NiNbO₄ (I4₁md) by DFT-r2SCAN → site magnetic moment (max.) 0.95 μ_B, μ0M 0.18 T, energy of the lowest non-ferromagnetic order relative to the ferromagnetic state 22 meV per magnetic atom
non-crystalline 53SiO₂·20.5Al₂O₃·26.5MgO by DFT-r2SCAN (remark: a learned potential made the glass) → formation energy E_f -2.984 eV atom⁻¹
LiErP4O12 (C2/c), at 600 K by DFT-r2SCAN → phonon frequency at which cumulative κ_lat reaches 50% of the total 57 1/cm, phonon frequency at which cumulative κ_lat reaches 90% of the total 574 1/cm
Mg₂Ge₃O₈ (P4₃32), temperature: 300 by DFT-r2SCAN → c-axis lattice thermal conductivity at 300 K from the Boltzmann transport equation with r2SCAN 12.28 W/(m K)
TiPd₃Au₂ (Cmmm) by EAM (force field) → min. optical phonon freq. at Γ (imag. as negative) 82.81 1/cm
CaGd₄ON₄ (I4/m) by DFT-r2SCAN → conduction-band effective mass parallel to the ab plane 0.33 m0, electron effective mass along the c axis 0.18 m0
Nd2Si2O7 (P21/c) by DFT-r2SCAN → elastic stiffness constant C11 250 GPa, elastic stiffness constant C12 47.2 GPa, elastic stiffness constant C13 57.8 GPa, elastic stiffness constant C22 191 GPa, elastic stiffness constant C23 70.0 GPa, elastic stiffness constant C33 251 GPa
delta-tungsten mononitride, uniaxial strain ∥ [0001]: +4.5%, transverse dimensions constant by r2SCAN-L → near-Fermi-level density of states (DOS, window half-width ≈ 0.2 eV) 0.588 states/eV per atom, average electron speed at the Fermi level 6.468 10⁵ m/s, E_strain 38.99 meV/atom, uniaxial tensile stress (negative in compression) 27.09 GPa
BaAu(SeO₃)₂ (C2/c) by r2SCAN shifted to the HSE06 gap → zero-frequency electronic refractive index 1.94, optical dielectric constant 3.78, real refractive index (589 nm) 2.21, optical anisotropy Δn in the long-wavelength limit 0.392, birefringence Δn at 589 nm 0.977, E_onset (direct absorption, α = 1/μm) 2.36 eV
dolomite calcium magnesium carbonate (R3̄) by PET-MAD (a learned potential that was trained on r2SCAN), at its own relaxed structure and not DFT's → volume per atom 10.7 Å³/atom; vs experimental value: volume = 10.72 Å³/atom (diffraction)
Y₃NiAl₃Ge₂ (P6̄2m) by DFT-r2SCAN → unscreened plasma frequency 3.2 eV, root-mean-square Fermi velocity 0.42 ×10⁶ m/s, N_↑(EF) + N_↓(EF) 0.42 per eV per atom, λep 0.40, electron–phonon transport coupling constant λtr 0.40, energy below which phonons contribute 50% of the transport coupling constant λtr 21 meV
AlIrF₆ (R3̄) by DFT-r2SCAN → bulk modulus B0 53 GPa
hcp iron, Ru substitutional (RuFe), 1/36 substitution by DFT-PBEsol (remark: doubtful) → unit-cell parameter a 2.438 Å, unit-cell parameter c 3.865 Å, average nearest-neighbor distance at the 12-coordinate dopant site 2.447 Å
MoP (P-6m2), +1.5% biaxial strain in the (11-20) plane by DFT-HSE06 → min. optical phonon freq. at Γ (imag. as negative) 401.9 1/cm
ordered AlSb₀.₂₅As₀.₇₅ (P4̄3m), interstitial H (Hᵢ) by DFT-HSE06 → (1+/1-) charge transition level above the VBM 0.73 eV, (1+/1-) charge transition level below the CBM 0.63 eV
tristrontium tungstate (R3̄), 300 K by DFT-r2SCAN → lattice thermal conductivity along the a axis within a single 100 nm grain 3.3 W/(m K), single-grain lattice thermal conductivity κl (b axis, 100 nm grain) 3.3 W/(m K), phonon thermal conductivity in the c direction inside one 100 nm grain 2.8 W/(m K)
Ga3Al2P4As (R3m) by PET-MAD-S 1.6 (machine-learned potential) → formation enthalpy -0.58 eV atom⁻¹
SrPd₃ (R3̄m) by DFT-r2SCAN → elastic stiffness constant C11 154 GPa, elastic stiffness constant C12 83.4 GPa, elastic stiffness constant C13 74.2 GPa, elastic stiffness constant C33 164 GPa, elastic stiffness constant C44 35.7 GPa, elastic stiffness constant C14 6.3 GPa
Rb₂CdSbH (P2₁/m) by r2SCAN+rVV10 → occupation n_5p per Sb atom 4.6, mean energy of the filled antimony 5p states measured from the valence band edge -0.79 eV, occupation n_1s per H atom 1.6, mean energy of the filled hydrogen 1s states measured from the valence band edge -3.28 eV
ThTcCo3 (P-6m2) by DFT-r2SCAN → calculated band-gap energy 0.00 eV
Eu₂SBr₂ (R3̄m) by r2SCAN+rVV10 → conduction-band effective mass parallel to the ab plane 0.43 m0, electron effective mass along the c axis 27 m0
BaSrCaMgSi2O8 (P3m1) by DFT-r2SCAN → bulk modulus B0 112 GPa
AgScO₂(0001) with a zinc-blende BN(110) overlayer by r2SCAN+rVV10 with HSE06 band edges → valence band offset of BN with respect to AgScO₂ -2.53 eV, conduction band offset of BN with respect to AgScO₂ -0.264 eV
NaSrSeCl (R3m) by DFT-PBEsol → CBM effective mass 0.31 m0
Co₂Ni₆Cu₃ (R3̄m) by DFT-r2SCAN → DOS at the Fermi level 0.77 per eV per atom
AgGaTe₂(101)/CdSnAs₂(101) junction, fit 2 by r2SCAN+rVV10 → work of separation 0.65 J/m2, closest atomic contact across the interface 2.41 Å, potential energy step across the interfacial dipole layer -0.10 eV
La₆SbAs₃Te₂ (C2/m) by r2SCAN+rVV10 → bulk modulus B0 66 GPa
ZrVCN (Pmma) by SevenNet-0 (machine-learned potential) → formation enthalpy -0.84 eV atom⁻¹
RbNaPdSb₂ (Cmcm) by r2SCAN+rVV10 → ⟨q_Bader⟩(Rb) 0.74 e, ⟨q_Bader⟩(Na) 0.82 e, ⟨q_Bader⟩(Pd) -0.45 e, ⟨q_Bader⟩(Sb) -0.55 e
Ba2FeS3 (Pnma) by r2SCAN+rVV10 → ratio of bulk to shear moduli (K/G) 1.81, longitudinal speed of sound 4.42 km/s, transverse speed of sound 2.49 km/s, average sound velocity 2.77 km/s, T_Debye 278 K, theoretical minimum κL 0.59 W/(m K)
Cd₂Ga₃CrO₈ (R3̄m) by r2SCAN+U → ⟨q_Bader⟩(Cd) 1.27 e, ⟨q_Bader⟩(Ga) 1.98 e, ⟨q_Bader⟩(Cr) 1.86 e, ⟨q_Bader⟩(O) -1.29 e
Ba₄Ta₂O₉ (C2/c) by DFT-HSE06 → calculated minimum direct band gap 5.07 eV, calculated electronic band gap Eg with SOC included 5.03 eV, crystallographic density Dx 6.99 g/cm³, E_hull (compound itself excluded from the hull) 31 meV/atom